B3Ir4Zn (space group No. 47) / r²SCAN / magnetic moment: 0.00 μB per atom
wurtzite GeSi, -1.6% biaxial strain in the (0001) plane / LDA+SOC / calculated band gap: 0.19 eV; vs measured: Si0.5Ge0.5 (alloy, amorphous): optical gap = 1.45 eV (film, hydrogenated a-Si,Ge:H, about 50 at.% Ge, glow discharge, Tauc plot)
LiBiO2 (space group Ibam) / GGA-PBE / volume: 14.9 Å³ per atom; vs measured: volume = 14.51 Å³/atom (diffraction)
GeO8Si3 (space group No. 71) / RPBE / calculated band gap: 3.80 eV
CeO6Th2 (space group No. 71) / r²SCAN / density: 9.07 g/cm³ / energy above competing phases: 7 meV/atom / cohesive energy: 7.68 eV/atom
Na2NiP2 (space group No. 63) / r2SCAN+rVV10 / lowest optical vibration at Γ: 70 cm⁻¹ / highest vibration at Γ, with the longitudinal shift: 497 cm⁻¹
Br4Cl2Cs2Sn (space group No. 139) / r²SCAN (remark: doubtful) / hole mass (harmonic mean over directions): 1.184 m_e
lead titanate (space group No. 99) / LDA / lowest optical phonon at the zone centre (negative if imaginary): 74.10 cm⁻¹ / mean electronic relative permittivity: 7.609 / long-wavelength refractive index (mean over directions): 2.758; vs measured: electronic permittivity = 6.25, refractive index = 2.75 (tetragonal, at 589 nm)
GeMoSi (space group No. 43) / GGA-PBEsol / transverse speed of sound in a polycrystal: 3.602 km/s / elastic Debye temperature: 495.3 K
H6Mg2Sr (space group No. 123) / r²SCAN / volume: 12.7 Å³ per atom
CsF6InZn (space group No. 74) / r²SCAN / volume: 17.2 Å³ per atom
PbSi5C3Ge3 (space group Pm) / PET-OMat-S (machine-learned potential) / formation energy: 0.32 eV per atom
AgPd2Ra2 (space group No. 71) / linear response in PBEsol / electron-phonon coupling λ: 0.30
Al18Mg3V2 (space group No. 227) / r²SCAN / formation energy: -0.15 eV per atom
AgCl6Tc (space group No. 2) / r2SCAN+rVV10 / largest atomic moment: 1.66 μB / magnetisation: 0.13 T / size of the spin polarisation at Fermi level: 100 % / lead of parallel spins over the best other order: 13 meV per magnetic atom
beta-Sn (space group I41/amd), at 6 GPa / PW91 / volume: 26.2 Å³ per atom; vs measured: Sn (I41/amd) at ambient pressure: volume = 27.06 Å³/atom (298 K, diffraction)
OPtTi3 (space group No. 140) / PBEsol+DMFT at 600 K with a fixed double counting / magnetic ions' share of the states at the poorer edge of the gap by DMFT, taken as 0 if there is no gap or a wide band sets it: 0.0 %
MgO6Ra2U (space group No. 186) / r²SCAN / magnetic moment: 0.00 μB per atom
NiRe3 (space group No. 194) / r²SCAN / magnetic moment: 0.00 μB per atom
B4ReYb (space group No. 65) / r²SCAN / volume: 10.1 Å³ per atom
HfVMoC2 (space group R3m) / PET-OMat-S (machine-learned potential) / elastic constant C44: 96.39 GPa / Poisson's ratio (Hill average): 0.275 / longitudinal speed of sound in a polycrystal: 6.251 km/s / transverse speed of sound in a polycrystal: 3.480 km/s / elastic Debye temperature: 502.6 K
GeHf (space group No. 164), arsenic substituting for germanium (As(Ge)), 25% As / GGA-PBE / density of states within about 0.4 eV of the Fermi level: 0.717 states/eV per atom
S6ScTa (space group No. 6), 2D form, 1 layer / rev-vdW-DF2 / cleavage energy: 0.44 J/m²
S4TaW (space group No. 164), niobium substituting for tantalum (Nb(Ta)), 1 in 6 / PBE+D3(BJ) / lattice constant a: 3.228 Å / lattice constant c: 24.07 Å / mean distance from the doped site to its 6 nearest neighbours: 2.451 Å / change in volume per atom: -0.163 %
CrMoSi2 (space group No. 4), -0.8% biaxial strain in the (001) plane / GGA-PBE (remark: doubtful) / largest spin moment on one atom: 1.432 μB
hexagonal copper(II) sulfide / r2SCAN+rVV10 / density: 4.80 g/cm³ / energy above competing phases: 8 meV/atom / cohesive energy: 3.89 eV/atom / states at Fermi level: 0.27 per eV per atom; vs measured: density = 4.6 g/cm³ (288 to 298 K), cohesive energy = 670.2 kJ/mol (298.15 K, atomisation enthalpy at 298 K)
AsMo2N (space group No. 187) / GGA-PBEsol / elastic constant C13: 203.5 GPa / elastic constant C33: 527.9 GPa / elastic constant C44: 149.1 GPa / Drude plasma energy (mean over directions): 5.110 eV / Drude plasma energy (in the basal plane): 4.371 eV / Drude plasma energy (along c): 6.335 eV
tantalum digermanide (space group No. 139) / GGA-PBEsol / formation energy: -0.27 eV per atom
NiHg (space group Pm-3m) / r²SCAN / formation energy: 0.23 eV per atom
AuPdZr (space group No. 107) / r2SCAN+rVV10 / magnetic moment: 0.00 μB per atom
Na3HoCl6 (space group P21/c) / r2SCAN+rVV10 / density: 3.09 g/cm³ / energy above competing phases: 2 meV/atom
KPbRbZn (space group No. 11), carriers: electrons / PBEsol, with HSE06's band energies / electron mobility from full matrix elements, along the best axis: 120 cm²/(V s) / weighted electron mobility, the mobility times the density-of-states mass to the power 3/2: 56 cm²/(V s) / momentum relaxation time of electrons: 31 fs / size of the Seebeck coefficient with 10¹⁸ electrons per cm³, by that model: 430 μV/K / acoustic phonons' share of the electrons' resistance, to the nearest 5%: 5 % / electrons' density-of-states mass on HSE06's bands: 0.74 mₑ